[r²SCAN with HSE06 band edges] RuTe2 (Pa-3), O on Te's site (remark: further charges may be stable): unpaired electrons (charge +4) = 0.00, unpaired electrons (charge +3) = 1, unpaired electrons (charge +2) = 2, unpaired electrons (charge 0) = 0.00
[r²SCAN+D3(BJ)] BSe (R-3m), at 0.5 GPa: change in volume = -1.461 %
[r²SCAN] SrPdPtGa5 (No. 44): shear modulus = 39.4 GPa, Young's modulus = 102 GPa, Poisson ratio = 0.29, density = 8.13 g/cm³, hydrostatic bulk modulus = 81.5 GPa, universal anisotropy index = 0.17
[PET-OMat-S (machine-learned potential)] La4Pt2Cu5Ag (No. 42): volume = 21.9 Å³ per atom
[r²SCAN+rVV10 with HSE06 band edges] CsKZrS3 (No. 15), niobium substitutional on zirconium, under the most favorable growth conditions for the defect: formation energy with Fermi level at valence band top (charge +1) = -1.02 eV, formation energy with Fermi level at valence band top (charge 0) = 0.68 eV, formation energy with Fermi level at valence band top (charge -1) = 3.22 eV
[rVV10] InSbSeTe2 (No. 12), +3% [010] uniaxial strain: longest distance from Se to its first shell of neighbours = 3.269 Å, mean transverse strain = -1.095 %
[PET-OMat-S (machine-learned potential)] LiAgAl2Te4 (No. 121): energy of formation = -0.53 eV per atom
[r²SCAN+rVV10] Cs2LiCdSb2 (No. 72): net moment = 0.08 μB per atom
[r²SCAN+rVV10] BaCu2S2 (No. 62): energy of formation = -1.14 eV per atom
[r²SCAN] Hf3Co4Pd2In3 (No. 139): largest atomic moment = 1.44 μB, magnetisation = 0.00 T, size of the spin polarisation at Fermi level = 0.00 %, lead of parallel spins over the best other order = -15 meV per magnetic atom
[r²SCAN+rVV10] YAgTe2 (No. 156): isochoric specific heat at 298 K = 0.216 J/(g K)
[r²SCAN+rVV10 with HSE06 band edges] ordered GaSb0.25As0.75 (No. 215), magnesium substitutional on gallium, under the most favorable growth conditions for the defect: formation energy with Fermi level at valence band top (charge 0) = 1.00 eV, formation energy with Fermi level at valence band top (charge -1) = 1.03 eV
[r²SCAN] Zr6ZnGa5 (No. 71): permittivity at 633 nm (ε1) = 1.5, permittivity at 633 nm (ε2) = 19
[HSE06] Li4Mg12Al4SiAs12 (No. 197): calculated least direct gap = 1.31 eV, density = 3.43 g/cm³
[r²SCAN+U] Cs3Mo6O2(PO4)2(P2O7)4 (No. 2): log moment slope with log volume = 0.08, hydrostatic bulk modulus = 42.5 GPa
[MACE-MPA-0 (machine-learned potential)] TaMnIrAl (F-43m), +1.5% uniaxial strain along [111], other dimensions held (remark: without LO-TO splitting): top optical phonon = 287 cm⁻¹
[r²SCAN] RuTa2O7F (No. 65), temperature: 600 K: lattice thermal conductivity = 7.0 W/(m K), isotopically pure lattice thermal conductivity = 7.0 W/(m K), lattice thermal conductivity in 100 nm grains = 5.7 W/(m K), lattice thermal diffusivity = 2.2 mm²/s, isochoric heat capacity = 3.24 MJ/(m³ K), heat capacity weighted anharmonic linewidth percent of frequency = 4.9
[evGW0@r²SCAN] stannite Cu2CdGeSe4 (I-42m), -3.6% biaxial strain in the (001) plane: calculated smallest direct gap = 0.469 eV [measured: Cu2CdGeSe4 (I-42m): optical gap 1.2 eV (taken as a direct gap, at 300 K, from a Tauc plot of absorption, on a single crystal)]
[r²SCAN+rVV10] InN(11-20) (P6_3mc) with an InGaP2(100) (P-4m2) [zincblende (110)] overlayer: work of separation = 1.20 J/m², shortest distance across = 1.79 Å, interface dipole = 0.36 eV
[r²SCAN] Ni2Ag3 (I4/mmm): volume = 14.6 Å³ per atom
[r²SCAN] NaCuO (No. 139): electron Frohlich coupling = 1.20, electron polaron binding = 48 meV, electron polaron mass = 0.83 m_e, mean longitudinal polar phonon = 40 meV
[r²SCAN] ZrRhGa2 (No. 63): elastic constant (C44) = 71.4 GPa, elastic constant (C55) = 107 GPa, elastic constant (C66) = 46.1 GPa
[HSE06+SOC] Ba2ZnBi2 (No. 72), electrons in the conduction band: highest power factor over relaxation time (with a coefficient of at least 100 microvolt per K, 900 K) = 26 ×10¹⁰ W/(m K² s)
[r²SCAN] Mg2Tl (No. 189): reflectance (450 nm) = 78 %, reflectance (550 nm) = 77 %, reflectance (633 nm) = 75 %, reflectance (650 nm) = 75 %